First-principles data

ZnMo3Te4 (space group P1) / r2SCANh / formation energy -0.3 eV per atom
Co3Ge (space group Cmcm) / DFT (r2SCAN) / formation energy 0.0 eV per atom
SrMgAg2In2 (space group P-3m1) / DFT (r2SCAN) / formation energy -0.3 eV per atom
antimony phosphate (space group Pnma) / r2SCAN+rVV10 / formation energy -2.1 eV per atom
SrLa5BiSe7 (space group P1) / DFT (r2SCAN) / formation energy -2.2 eV per atom
Sb3Te2Se2 (space group C2/m) / r2SCAN+rVV10 / formation energy -0.1 eV per atom
TaNbIr2Ge2 (space group Pm) / DFT (r2SCAN) / formation energy -0.7 eV per atom
Cs2SrEuBi2 (space group P-4m2) / r2SCAN+rVV10 / formation energy -0.9 eV per atom
CoPtPd6Si8 (space group Pm) / MACE-MPA-0 (machine-learned potential) / formation energy -0.6 eV per atom
Nb3Fe8Al (space group P3m1) / DFT (r2SCAN) / formation energy -0.1 eV per atom
Na3TaSe4 (space group I-42m) / DFT-LDA / formation energy -0.9 eV per atom
LaPd3In2 (space group Pnma) / DFT (r2SCAN) / formation energy -0.8 eV per atom
RbMg4Sb3 (space group P4/mmm) / PET-OMat-S (machine-learned potential) / formation energy -0.5 eV per atom
Rb2NpZrO6 (space group Fm-3m) / r2SCAN+U / formation energy -3.0 eV per atom
MgZrPt (space group P-62m) / DFT (PBEsol) / formation energy -0.7 eV per atom
Tb3Sb2Te (space group C2/c) / r2SCAN+rVV10 / formation energy -1.5 eV per atom
Ta2MoSi2 (space group P4/mbm) / mBEEF / formation energy -0.4 eV per atom
Ca2Pd3AuSb4 (space group P-4m2) / DFT (r2SCAN) / formation energy -0.7 eV per atom
Ag4Co3IrTe8 (space group R-3m) / DFT (r2SCAN) / formation energy -0.1 eV per atom
beta-NaFeO2-type zinc germanium nitride / DFT (r2SCAN) / formation energy -0.3 eV per atom
RbCdIrI3BrCl2 (space group P1) / DFT (PBEsol) / formation energy -0.9 eV per atom
LiGaTi2O6 (space group P1) / DFT (r2SCAN) / formation energy -2.8 eV per atom
C10H18CaCl2N2O4 (space group P2_1/c) / r2SCAN+rVV10 / formation energy -0.6 eV per atom
zirconium nickel tin (space group P6_3mc) / AM05 / formation energy -0.7 eV per atom
B5N4As (space group I-4) / RPA@r2SCAN / formation energy -0.6 eV per atom
Ti3Cr9Si4 (space group Pm) / DFT (r2SCAN) / formation energy -0.2 eV per atom
Ni5Si (space group C2/m) / DFT (PBEsol) / formation energy -0.3 eV per atom
CuAu2Zn (space group P4mm) / r2SCAN+rVV10 / formation energy -0.1 eV per atom
B2 MgY / TM (remark: doubtful: it includes the strain energy of another functional's geometry) / formation energy -0.1 eV per atom; vs experiment: formation enthalpy = -0.1306 eV/atom (powder)
La3YO6 (space group Ia-3) / hybrid DFT (HSE06) / formation energy -3.6 eV per atom
Ba2Mg4Sn3Ge (space group P-4m2) / DFT (r2SCAN) / formation energy -0.5 eV per atom
CaFe4Ge6 (space group I-42m) / DFT (r2SCAN) / formation energy -0.1 eV per atom